First-principles data

We ran r2SCAN with HSE06 band edges on hydrogen in an interstitial position in AgZnPS4 (space group Pna21) (remark: further charges may be stable) and found that its ε(+1/-1) − Ev is 1.83 eV and its Ec − ε(+1/-1) is 1.56 eV. We ran r2SCAN shifted to the HSE06 gap + spin-orbit coupling on WTe2 (tungsten ditelluride) (space group P-6m2) and found that its calculated absorption onset energy minus bandgap is 0.03 eV, its direct-transition absorption onset at α = 10 × 10⁴ cm⁻¹ is 1.67 eV, its direct absorption coefficient at 589 nm is 20 per μm and its maximum theoretical PV efficiency for a 0.5-micrometer-thick absorber (direct absorption only) is 31.2 %. When NaCl-type gallium telluride is calculated with rVV10 (remark: without LO-TO splitting), the highest optical phonon frequency at Γ is 62 cm-1. In the lab, GaTe (monoclinic layered, C2/m) shows a highest zone-centre phonon of 280 cm⁻¹ (300 K, Raman spectroscopy). When Fe2Zn (space group Cmcm) is calculated with r2SCAN meta-GGA, the Fe 3d orbital occupancy per atom is 6.9, the EF-referenced center of mass of the occupied Fe 3d partial DOS is -2.26 eV, the Zn 3d orbital occupancy per atom is 9.9 and the EF-referenced center of mass of the occupied Zn 3d partial DOS is -7.43 eV. When RbCeNiSe3 (space group Cmcm) is calculated with r2SCAN+rVV10, the ΔE_hull is 53 meV per atom, the cohesive energy of the solid is 4.44 eV per atom and the calculated density is 5.22 g cm⁻³. We ran r2SCAN meta-GGA on FrNb(PO4)2 (space group C2/m) and found that its average electron effective mass is 1.60 mₑ. When RuAsSe (space group P21) is calculated with HSE06 hybrid DFT, the calculated bandgap energy is 1.75 eV. We ran r2SCAN meta-GGA on KCu2H3P2O8F2 (space group C2/m) and found that its cell volume per atom is 11.0 Å³/atom. We ran r2SCAN meta-GGA on Li2BeB2O5 (space group C2/c) and found that its ΔE_hull is 33 meV per atom, its cohesive energy of the solid is 5.97 eV per atom and its calculated density is 2.34 g cm⁻³. When holes in defect chalcopyrite HgGa2Se4 (space group I-4) is calculated with r2SCAN + spin-orbit coupling, the absolute Seebeck coefficient S(T = 600 K) at doping level N = 1e+18 cm⁻³ is 618 μV/K, the absolute Seebeck coefficient S(T = 600 K) at doping level N = 1e+19 cm⁻³ is 424 μV/K, the absolute Seebeck coefficient S(T = 600 K) at doping level N = 1e+20 cm⁻³ is 252 μV/K and the absolute Seebeck coefficient S(T = 600 K) at doping level N = 1e+21 cm⁻³ is 120 μV/K. We ran optB88-vdW on Zr2Co3Ni (space group R-3m) (+1.5% biaxial strain in (10-10), no Poisson relaxation) and found that its mean density of states in a window of roughly ±0.2 eV centred on EF is 1.296 states/eV per atom. When ScAuO2 (space group R-3m) is calculated with SCAN, the cell volume per atom is 13.8 Å³/atom. We ran DFT-LDA on Hf4BiAsP2 (space group P-6m2) and found that its mean density of states in a window of roughly ±0.4 eV centred on EF is 0.290 states/eV per atom. We ran r2SCAN+U on CuOsO3 (space group I4122) and found that its calculated density is 7.80 g cm⁻³ and its formation energy with respect to competing phases is 196 meV per atom. We ran r2SCAN+rVV10 on AuGaS2 (space group Ibam) and found that its cell volume per atom is 21.5 Å³/atom. We ran r2SCAN meta-GGA on Nb3Mn2Co7 (space group R-3m) and found that its G is 75.2 GPa, its Young's modulus E is 195 GPa, its Poisson's ratio ν is 0.29, its calculated density is 8.51 g cm⁻³, its bulk modulus of elasticity is 156 GPa and its universal anisotropy index A^U is 0.13. We ran r2SCAN with HSE06's shift on GeSiAsSe glass (atomic ratio Ge:Si:As:Se = 11:10:17:62) (remark: a learned potential made the glass; this method failed a lab check: Tauc gap, between like materials) and found that its calculated E_Tauc is 1.915 eV. We ran r2SCAN+rVV10 on IrI3 (iridium(III) iodide) (space group R-3) and found that its Ir 5d orbital occupancy per atom is 7.8, its occupied Ir 5d band centre relative to the VBM is -2.49 eV, its I 5p orbital occupancy per atom is 5.1 and its occupied I 5p band centre relative to the VBM is -2.90 eV. We ran r2SCAN meta-GGA on zinc in an interstitial position in LaAu2In4 (space group Pnma) and found that its binding energy (BE) of one additional Zn atom is -1.02 eV, its single-Zn insertion potential is -0.51 V, its relaxation volume Ω_rel of an interstitial zinc atom is 21.6 Å^3 and its M_tot(host cell + one Zn atom) − M_tot(host cell) is 0.00 μB. We ran HSE06 hybrid DFT on ZnCd2C3N6 (space group C2/m) (+1% biaxial strain in the (010) plane) and found that its calculated smallest direct gap is 3.686 eV. We ran r2SCAN meta-GGA on TmZnGa (space group P63/mmc) and found that its reflectance at 450 nm is 39 %, its reflectance at 550 nm is 48 %, its reflectance at 633 nm is 60 % and its reflectance at 650 nm is 61 %. When FeSbS (space group P21/c) is calculated with r2SCAN + spin-orbit coupling (remark: The undoped crystal's own electrons and holes change the coefficient by 10 μV/K or more up to 10¹⁸ per cm³ at 600 K and up to 10²⁰ at 900 K, and the second set's often at heavier doping and lower temperature too. Those values, of which some even have their sign reversed, hang on the gap, and on giving electrons and holes the same relaxation time. r2SCAN usually makes a gap too narrow), the σ/τ at zero doping and T = 600 K is 0.0063 ×10¹⁸ per Ω m s and the σ/τ at zero doping and T = 900 K is 0.15 ×10¹⁸ per Ω m s. When PuZnPN (space group R-3m) is calculated with r2SCAN meta-GGA, the abs(m_spin) on Pu (SOC) is 3.56 μB, the abs(m_spin) on N (SOC) is 0.29 μB and the total spin magnetization with SOC is 3.85 μB per formula unit. We ran EAM (force field) on Ti2CoCu (space group P4/mmm) and found that its bulk elastic modulus is 121 GPa.